Calculations on GeSi5 [Imm2] (+3% axial strain in the [001] direction) with r2SCAN meta-GGA yield a strain energy of 7.591 meV/atom and a longitudinal stress in uniaxial tension (+) or compression (−) of 4.058 GPa.
Calculations on Ni4AuS8 (nickel gold sulfide) [F-43m] with r2SCAN meta-GGA yield a V_zz(Ni) of -0.73 ×10²¹ V/m², an asymmetry parameter of the electric field gradient at Ni of 0.00, an absolute value of eQV_zz/h at the nickel nucleus of 2.86 MHz, a highest zero-field quadrupole resonance frequency of the Ni nuclei of 1.43 MHz and a V_zz(Au) of 0.00 ×10²¹ V/m².
Calculations on Ba2Mg2Al5Ga [C222] with r2SCAN+D3(BJ)-ATM yield a formation energy per atom of -0.2 eV atom⁻¹.
Calculations on CrAg3Te4 (chromium silver telluride) [P-43m] with r2SCAN meta-GGA yield a lowest ω_opt(Γ) (< 0 if imaginary) of 26.68 1/cm.
Calculations on C13H11BrN2O [P-1] with HSE06 hybrid DFT yield a calculated band gap E_g of 3.5 eV.
Calculations on the Ba-Zn-In compound Ba5Zn4In [P4/mmm] with r2SCAN meta-GGA (remark: metallic, and in good metals electrons carry most of the heat) yield a K/G of 1.48, a longitudinal sound velocity of 2.96 km s⁻¹, a transverse wave speed c_T of 1.77 km s⁻¹, an average speed of sound of 1.96 km s⁻¹, a Debye temp. of 178 K and a κ_min of 0.34 W/mK.
With DFT (PBEsol), we obtain for a Zn-for-Al substitution (site 1 of 4) in Ni-Cu-Al compound NiCu3Al2 [P3m1] (8.33% Zn doping) a spin polarization near the Fermi level of -5.47 % and a maximum local spin moment of 0.176 μ_B.
Calculations on SrSn2P2 (strontium tin phosphide) [P-3m1] with r2SCAN+rVV10 yield a calculated band gap E_g of 0.0 eV.
With rVV10, we obtain for Pd2Ge3 [Pnma] (remark: doubtful: it includes the strain energy of another functional's geometry) a formation energy per atom of -0.2 eV atom⁻¹.
Calculations on PdS2 on BiOBr with r2SCAN+rVV10 with HSE06 band edges yield a band offset CBM(PdS2) − CBM(BiOBr) of 0.874 eV.
Calculations on K2PbI4 (potassium lead iodide) [Cmmm] with r2SCAN+rVV10 yield a c-axis electron effective mass of 0.27 m₀, an effective electron mass in the a direction of 2.4 m₀ and an effective mass of electrons along the crystallographic b axis of 3.3 m₀.
Calculations on a dilute Cu dopant in ordered W0.5Mo0.5 [Fd-3m] with r2SCAN meta-GGA (remark: it replaces Mo) yield a dissolution energy at saturation of 1.32 eV, a volume change of -2.9 Å³ per solute atom and a binding energy E_b of the most strongly bound adjacent solute–vacancy pair of 0.10 eV.
Calculations on K3PaS8 (potassium protactinium sulfide) [I-42m] with r2SCAN+rVV10 yield a hole eff. mass (ab plane) of 1.6 m₀ and a m_h* (∥ c) of 1.2 m₀.
Calculations on amorphous hafnium silicon oxide (Si/(Hf+Si) = 0.25) with r2SCAN+rVV10 (remark: a learned potential made the glass) yield a density of 7.561 g/cm3, a modulus of elasticity of 131.420 GPa, an average number of nearest neighbors per cation of 5.705, a mean nearest-neighbour bond distance of 2.017 Å and a formation energy relative to the pure elements of -3.518 eV atom⁻¹.
Calculations on a cubic LaRu2(110)/cubic PbS(110) stack with r2SCAN+rVV10 yield a minimum distance across the interface d_min of 2.32 Å.
With r2SCAN meta-GGA, we obtain for SrMgOsO6 (strontium magnesium osmium oxide) [P312] an average Bader volume of Sr of 17.7 Å³, an average Bader volume of Mg of 4.5 Å³, an average Bader volume of Os of 8.8 Å³ and an average Bader volume of O of 15.4 Å³.
With r2SCAN+rVV10, we obtain for amorphous Sb16Te76Se8 (remark: a learned potential made the glass; this method failed its lab check; its conductivities tend to be low) an Allen-Feldman thermal conductivity at 600 K of 0.159 W/mK.
Calculations on ordered Zr0.5Ti0.5In [P4/mmm] with r2SCAN meta-GGA yield a CIE 1976 lightness of 74, a CIELAB red-green coordinate a* of 1, a CIELAB b* of 0.00 and a C* of 1.
Calculations on a C-for-Si substitution paired with a native O interstitial in α-quartz silicon(IV) oxide [P3_221] with HSE06 hybrid DFT (remark: the host may rearrange around C_Si–O_i(+2)) yield an association energy for Fermi energy at the valence band edge (> 0 is attractive) of 1.54 eV.
With r2SCAN+rVV10, we obtain for a cubic BaO(100)/kesterite Cu2ZnSnS4(100) stack a minimum distance across the interface d_min of 3.22 Å.
With revPBE+D3, we obtain for tetragonal Cr5Si3 a Cr spin moment of 0.00 μ_B and a Si spin moment of 0.00 μ_B.
Calculations on Ti3As (titanium arsenide) [P4_2/n] with r2SCAN meta-GGA yield a mean atomic volume of 16 Å³ per atom.
Calculations on the Mg-Rh-In compound Mg3Rh2In2 [R-3m] with r2SCAN meta-GGA yield an imaginary dielectric function ε_2 (interband only) at 3 eV of 13 and an imaginary dielectric function ε_2 (interband only) at 5 eV of 6.4.
Calculations on MoI2 [Cmce] with r2SCAN+U+rVV10 yield a cell parameter a of 15.809 Å, a unit cell dimension b of 12.660 Å and a c-axis length of 12.659 Å. In experiments on it, a = 15.803, b = 12.562, c = 12.562 Å (diffraction, on the paper's own axes).